Simulation summary

1. lead(111)/zinc pyrovanadate (021): r2SCAN+rVV10 with HSE06 band edges (remark: this method failed a lab check: a barrier's change between two metals on one substrate) φ_Bn 0.366 eV, φ_Bp 3.09 eV
2. Hf2ZrPtAu2Al3 (Amm2): r2SCAN V/N 18 Å³/atom
3. C14H14B2N2O12Pt (P-1, No. 2), at 4.5 GPa: rVV10 (remark: doubtful: the cell isn't fully relaxed) lowest ω_opt(Γ) (< 0 if imaginary) 44.77 1/cm
4. C7H5AgN2 (P21/c): r2SCAN r2SCAN gap without SOC 3.24 eV
5. Y6ScAlN8 (P2/m): MACE-MPA-0 (machine-learned potential) bulk modulus 165 GPa
6. paramontroseite VO2 (Pnma), +1% uniaxial strain along [001]: r2SCAN unit-cell parameter a 9.237 Å, b-axis lattice constant 2.832 Å, c 4.855 Å, density 4.337 g/cm3, mean nearest-neighbor separation 1.846 Å, min. O–1NN distance 1.836 Å; vs expt.: VO2 (Pnma): a = 9.446 Å (quoted from Muller and Joubert, on the paper's own axes); unstrained VO2 (paramontroseite, orthorhombic, Pnma): density = 4 g/cm³
7. MoGaO4 (Cmmm, No. 65): LDA lowest ω_opt(Γ) (< 0 if imaginary) 97.26 1/cm
8. BaCaNH (P63mc, No. 186), +2.4% uniaxial strain along [0001], other dimensions held: TASK electron effective mass 2.88 m_e
9. YBO2Se (Cmc21, No. 36), selenium-on-oxygen antisite defect (Se(O)), site 4a at 0 0.12 0.52: r2SCAN with HSE06 band edges ε(+/0) − E_v 0.70 eV, E_c − ε(+/0) 2.58 eV, ε(0/-) − E_v 3.05 eV, E_c − ε(0/-) 0.23 eV
10. Hf2PtSi2 (Immm, No. 71): r2SCAN ΔE_f -1.0 eV per atom
11. Rb2AgPSe4 (P-1): r2SCAN+rVV10 P–Se nearest-neighbor distance 2.19 Å, Ag–Se nearest-neighbor distance 2.57 Å, Rb–Se nearest-neighbor distance 3.36 Å
12. La3Cu4Si4 (Immm): r2SCAN ε″ (interband, 0.5 eV) 25, ε″ (interband, 0.75 eV) 13, ε″ (interband, 1 eV) 15, ε″ (interband, 1.25 eV) 23, ε″ (interband, 1.5 eV) 22, ε″ (interband, 2 eV) 19
13. C32H28Cl2CuN4 (P-1): r2SCAN+rVV10 electron density-of-states effective mass 11 m_e, conduction band effective density of states N_c at room temperature 9.3e+20 cm^-3, energy distance to the next-lowest conduction band with the same spin orientation 1.66 eV, exchange splitting between the conduction band minima of the two spin channels 1.66 eV, valence band DOS mass 9.6 m_e, effective DOS N_v (T = 300 K) 7.5e+20 cm^-3
14. CuRuTeO6 (C2/c, No. 15), at 300 K: r2SCAN lattice thermal conductivity along the a axis within a single 100 nm grain 4.6 W/mK, intragranular κ_lat along the b axis (grain size 100 nm) 4.7 W/mK, lattice contribution to the thermal conductivity along c within one grain of size 100 nm 2.6 W/mK
15. KNaPb2Br6 (R3, No. 146), +1.6% uniaxial strain along [1-100]: r2SCAN+rVV10 ΔE vs. the undeformed cell 0.312 meV/atom, axial stress under uniaxial loading (tensile positive) 0.182 GPa
16. SnGeS3 (P21/c), Fe on Ge's site: r2SCAN+rVV10 with HSE06 band edges (remark: further charges may be stable) ZPL energy for hole capture by the -2 charge state 1.13 eV, d_FC (hole capture, initial charge state -2) 0.30 eV, mean phonon energy E_ph for capture of a hole by the -2 charge state 28 meV, emission peak energy for radiative hole capture in charge state -2 0.83 eV